DFT results

compound, symmetry, case, functional, remark, result, experiment
Nb3Fe3Ni3InGa2, Imm2, -, MACE-MPA-0 (machine-learned potential), -, bulk modulus B_0 181 GPa, -
Al2O3, No. 160, -1.5% (0001) biaxial strain, BLYP+D3(BJ), -, strain energy E_s 7.382 meV per atom; average in-plane stress (tensile positive) -8.868 GPa, -
Mg4Pd2Pt, R-3m, -, DFT-r2SCAN, -, interband imaginary permittivity ε″ at 0.5 eV 81; interband imaginary permittivity ε″ at 0.75 eV 55; interband imaginary permittivity ε″ at 1 eV 31; interband imaginary permittivity ε″ at 1.25 eV 20; interband imaginary permittivity ε″ at 1.5 eV 15; interband imaginary permittivity ε″ at 2 eV 10, -
AlB2N2P, No. 119, uniaxial [110] strain of -1.5%, DFT-r2SCAN, -, minimum optical phonon frequency ω_min at the Γ point (imaginary modes negative) 285.0 cm^-1; isotropic average of the lattice thermal conductivity tensor at 300 K 52.34 W/m·K; lattice thermal conductivity κ_⊥ (normal to c) at 300 K 59.59 W/m·K; directionally averaged lattice thermal conductivity at 300 K without isotope scattering 53.94 W/m·K, -
Pd2Mg2Sc3, No. 12, -, DFT-r2SCAN, -, unscreened Drude plasma energy 3.13 eV; minimum Drude plasma frequency over polarization directions 2.62 eV; lowest-energy plasmon 11.36 eV; plasmonic quality factor −ε_1/ε_2 at 633 nm 0.27; absorptance averaged over the solar spectrum in the opaque limit 40 %; visible light transmission (VLT) through a 10 nm film 32 %, -
PdBr2, No. 15, electron carriers, r2SCAN+SOC, "The undoped crystal's own electrons and holes change the coefficient by 10 μV/K or more up to 10¹⁹ per cm³ at 900 K, and the second set's often at heavier doping and lower temperature too. Those values hang on the gap, and on giving electrons and holes the same relaxation time. r2SCAN usually makes a gap too narrow. HSE06 gives these bands a gap of 1.84 eV", absolute Seebeck coefficient S(T = 600 K) at doping level N = 1e+18 cm⁻³ -638 μV/K; absolute Seebeck coefficient S(T = 600 K) at doping level N = 1e+19 cm⁻³ -450 μV/K; absolute Seebeck coefficient S(T = 600 K) at doping level N = 1e+20 cm⁻³ -260 μV/K; absolute Seebeck coefficient S(T = 600 K) at doping level N = 1e+21 cm⁻³ -109 μV/K, -
TbNi4Cd, F-43m, -, DFT-r2SCAN, 4f levels left out, theoretical bandgap 0.00 eV, -
ScFeAg2O4, No. 164, -, r2SCAN+U, -, rms displacement of Ag along c at 298 K 0.070 angstrom; rms displacement of Ag perpendicular to c at 298 K 0.117 angstrom; rms displacement of Fe along c at 298 K 0.085 angstrom; rms displacement of Fe perpendicular to c at 298 K 0.073 angstrom; rms displacement of Sc along c at 298 K 0.092 angstrom; rms displacement of Sc perpendicular to c at 298 K 0.063 angstrom, -
"AgAlSe2 (101)/CuInSe2 (101), lattice match 4", -, -, r2SCAN+rVV10, -, ideal work of adhesion 0.58 J m⁻²; closest atomic contact across the interface 2.38 angstrom; interface dipole 0.19 eV, -
Rb2VSeS2, C2/m, -, r2SCAN+rVV10, -, E_f -1.35 eV atom⁻¹, -
BaGaAlSe4, P4/nbm, holes, HSE06+SOC, -, absolute Seebeck coefficient S(T = 300 K) at doping level N = 1e+18 cm⁻³ 536 μV/K; absolute Seebeck coefficient S(T = 300 K) at doping level N = 1e+19 cm⁻³ 343 μV/K; absolute Seebeck coefficient S(T = 300 K) at doping level N = 1e+20 cm⁻³ 177 μV/K; absolute Seebeck coefficient S(T = 300 K) at doping level N = 1e+21 cm⁻³ 56 μV/K, -
Ir(111) on ZnAl2O4(001) (spinel structure), -, -, r2SCAN+rVV10 with HSE06 band edges, -, electron Schottky barrier 3.28 eV, -
SnScAuTe3, No. 11, -, r2SCAN+rVV10, -, "K/G 2.69; longitudinal sound velocity 2.62 km s⁻¹; transverse acoustic velocity 1.31 km s⁻¹; average sound speed v_avg 1.46 km s⁻¹; Debye temperature (Θ_D) 144 K; κ_L,min 0.32 W/m·K", -
Ir3Cr, No. 221, (110) slab, DFT-r2SCAN, -, work function 4.75 eV, -
Ni7Sn, P-6m2, -3.6% biaxial strain in the (0001) plane, SCAN+rVV10, -, magnetization M 0.43 μB per atom, -
Sn3TiS4Te4, No. 8, "neutral vacant S site (site 3 of 3), 24-atom supercell, referenced to the pure elements", MS-B86bl, doubtful: it includes the strain energy of another functional's geometry, formation energy E_f 0.07 eV, -
La3Mg2Pd2Si4, Immm, -, DFT-r2SCAN, -, "resistivity × MFP, worst axis 50.4 ×10⁻¹⁶ Ω m²", -
Bi2Sn3Sb6, No. 166, -, r2SCAN+rVV10, -, interband imaginary permittivity ε″ at 0.5 eV 131; interband imaginary permittivity ε″ at 0.75 eV 130; interband imaginary permittivity ε″ at 1 eV 118; interband imaginary permittivity ε″ at 1.25 eV 102; interband imaginary permittivity ε″ at 1.5 eV 64; interband imaginary permittivity ε″ at 2 eV 29, -
In3Sc2Sr, No. 123, "(101) slab, 3.5 Å thick", DFT-r2SCAN, -, electronic density of states near the Fermi level (within about 0.2 eV) 1.323 states/eV per atom, -
TaCrMo4C4, P2/m, -, BLYP, doubtful: it includes the strain energy of another functional's geometry, E_f -0.13 eV atom⁻¹, -
AlGa3Cu4Se8, No. 1, -, DFT-r2SCAN, -, 11 component of the elastic stiffness tensor in Voigt notation 96.8 GPa; 12 component of the elastic stiffness tensor in Voigt notation 57.1 GPa; 13 component of the elastic stiffness tensor in Voigt notation 56.3 GPa; 22 component of the elastic stiffness tensor in Voigt notation 113 GPa; 23 component of the elastic stiffness tensor in Voigt notation 41.7 GPa; 33 component of the elastic stiffness tensor in Voigt notation 113 GPa, -
C6H8Cl2O4Pb2, No. 14, -, r2SCAN+SOC, -, valence-band spin-splitting energy 0.00 meV; valence-band spin-splitting coefficient α 0.00 eV Å; conduction-band spin splitting 0.00 meV; conduction band spin splitting parameter α_c 0.00 eV Å, -
Cd3SnTe4, I-42m, -, DFT-r2SCAN, -, minimum optical phonon frequency ω_min at the Γ point (imaginary modes negative) 26.01 cm^-1; mean clamped-ion dielectric constant 8.368; isotropically averaged refractive index n(λ → ∞) 2.893, -
CuW2, No. 194, -, optB86b-vdW, -, theoretical bandgap 0.00 eV, -
Sn2GeSiO8, No. 12, -, r2SCAN+rVV10, -, E_f -2.10 eV atom⁻¹, -
CuCaP, No. 194, -, DFT-HSE06, -, theoretical bandgap 0.41 eV, "CuCaP (hexagonal, planar Cu-P sheets, P63/mmc): band gap 0.9 eV (film, optical transmission and reflection)"
PbB4O7, No. 31, T/K = 300, DFT-r2SCAN, -, frequency at 50% cumulative lattice thermal conductivity for 100 nm grains 216 cm^-1; frequency at 90% cumulative lattice thermal conductivity for 100 nm grains 500 cm^-1, -
YRbSe2, No. 160, -, SCAN0, -, theoretical bandgap 3.94 eV, -
YPtZn3, Cmcm, -, DFT-r2SCAN, -, ħω_p 5.60 eV; √⟨v_F²⟩ 6.63 ×10⁵ m/s; bulk resistivity × electron mean free path 11.0 ×10⁻¹⁶ Ω m²; minimum plasma energy ħω_p 5.16 eV; highest plasma frequency ω_p in any direction 5.91 eV; ρ_0λ along the best axis 9.88 ×10⁻¹⁶ Ω m², -
Pd7Rh, No. 225, -, DFT-r2SCAN, -, electronic density of states near the Fermi level (within about 0.4 eV) 1.648 states/eV per atom, -
CrZr6As2, No. 189, at 5 gigapascals, MS2, -, electronic density of states near the Fermi level (within about 0.2 eV) 0.796 states/eV per atom, -
HgCd3STe3, No. 6, -, DFT-PBEsol, without LO-TO splitting, top zone-centre optical mode 246 cm^-1, -